{"formula": "Al3P2N", "sg": "No. 36", "xc": "DFT (PBEsol)", "remark": "doubtful", "electron effective mass [m_e]": 0.35}
{"formula": "Mn5Ni2Zn2Al", "sg": "C2/m", "xc": "DFT (r2SCAN)", "largest atomic moment [μB]": 3.74, "magnetisation [T]": 1.76, "size of the spin polarisation at Fermi level [%]": 10, "lead of parallel spins over the best other order [meV per magnetic atom]": 51}
{"formula": "TiTaAl2", "sg": "No. 123", "xc": "DFT (LDA)", "lowest optical phonon at the zone centre (negative if imaginary) [cm⁻¹]": 133.0}
{"formula": "MgCoO2", "sg": "No. 11", "xc": "DFT (r2SCAN)", "largest spin moment on one atom [μB]": 2.680}
{"formula": "Hg3Zn7Cl20", "sg": "C2", "xc": "r2SCAN+rVV10", "formation energy [eV/atom]": -1.22}
{"formula": "Li2MgO2", "sg": "No. 164", "xc": "DFT (r2SCAN)", "electronic permittivity": 2.88, "lowest optical vibration [cm⁻¹]": 309, "highest vibration at Γ, with the longitudinal shift [cm⁻¹]": 763, "polar coupling factor 1/ε∞ − 1/ε0": 0.233}
{"formula": "NaMgAlF6", "sg": "No. 8", "xc": "DFT (r2SCAN)", "magnetic moment [μB/atom]": 0.00}
{"formula": "perovskite CsCaH3", "sg": "No. 221", "xc": "hybrid DFT (HSE06)", "calculated band gap [eV]": 4.29}
{"formula": "LaIrP", "sg": "No. 109", "xc": "DFT (r2SCAN)", "bulk modulus [GPa]": 138}
{"formula": "BaAu2O2", "sg": "I41/amd", "xc": "hybrid DFT (HSE06)", "calculated band gap [eV]": 2.63}
{"formula": "RuAsP", "sg": "No. 31", "xc": "DFT (r2SCAN)", "remark": "without LO-TO splitting", "highest zone-center phonon [cm-1]": 449}
{"formula": "NiAg2Al", "sg": "No. 216", "xc": "DFT (r2SCAN)", "lowest optical phonon at the zone centre (negative if imaginary) [cm⁻¹]": 135.6}
{"formula": "NaBaAgZn", "sg": "No. 160", "xc": "DFT (r2SCAN)", "calculated band gap [eV]": 0.00}
{"formula": "NiAl", "sg": "P4/mmm", "case": "on the lattice of NiCu", "xc": "PET-OMat-S (machine-learned potential)", "lowest optical phonon at the zone centre (negative if imaginary) [cm⁻¹]": 262.0}
{"formula": "LaAuZnAsP", "sg": "P3m1", "xc": "DFT (PBE)", "formation energy [eV/atom]": -0.75}
{"formula": "K2PtP2", "sg": "No. 63", "xc": "an optimally tuned hybrid (PBE-based, with a spin-orbit correction)", "calculated excess of the least direct gap over the band gap, by the optimally tuned hybrid [eV]": 0.08}
{"formula": "fluorite-type LuH2", "experimental value": "volume 10.62 Å³/atom (diffraction)", "xc": "DFT (PBEsol)", "volume [Å³/atom]": 10.2}
{"formula": "Li2BaMgN2", "sg": "No. 115", "xc": "DFT (r2SCAN)", "density [g/cm³]": 3.68, "cohesive energy [eV/atom]": 3.33}
{"formula": "CaCuN", "sg": "No. 131", "xc": "DFT (r2SCAN)", "formation energy [eV/atom]": -0.66}
{"formula": "SrO", "sg": "P63/mmc", "experimental value": "SrO (Fm-3m): volume 17.18 Å³/atom (diffraction)", "xc": "DFT (r2SCAN)", "volume [Å³/atom]": 16.9}
{"formula": "LiIrB", "sg": "No. 70", "case": "(101) facet", "xc": "DFT (PBE)", "surface energy [J/m2]": 1.69}
{"formula": "MnF4", "sg": "No. 109", "xc": "r2SCAN+U", "largest atomic moment [μB]": 2.38, "magnetisation [T]": 0.61, "lead of parallel spins over the best other order [meV per magnetic atom]": 1}
{"formula": "LiBaInAs2", "sg": "No. 119", "xc": "a fit to the RPA's screening (on r2SCAN's bands)", "inverse range of the screening [Å⁻¹]": 1.18}
{"formula": "TiN", "sg": "No. 225", "case": "lattice parameters set to HfN values", "experimental value": "unstrained TiN (Fm-3m): Poisson's ratio 0.23 (298 K), longitudinal speed of sound 9.4 km/s (Brillouin scattering), transverse speed of sound 5.72 km/s (Brillouin scattering), Debye temperature 650 K; unstrained TiN (cubic, Fm-3m): C44 163 GPa", "xc": "DFT (PBEsol)", "elastic constant C44 [GPa]": 135.3, "Poisson's ratio (Hill average)": 0.145, "longitudinal speed of sound in a polycrystal [km/s]": 7.522, "transverse speed of sound in a polycrystal [km/s]": 4.846, "elastic Debye temperature [K]": 705.5}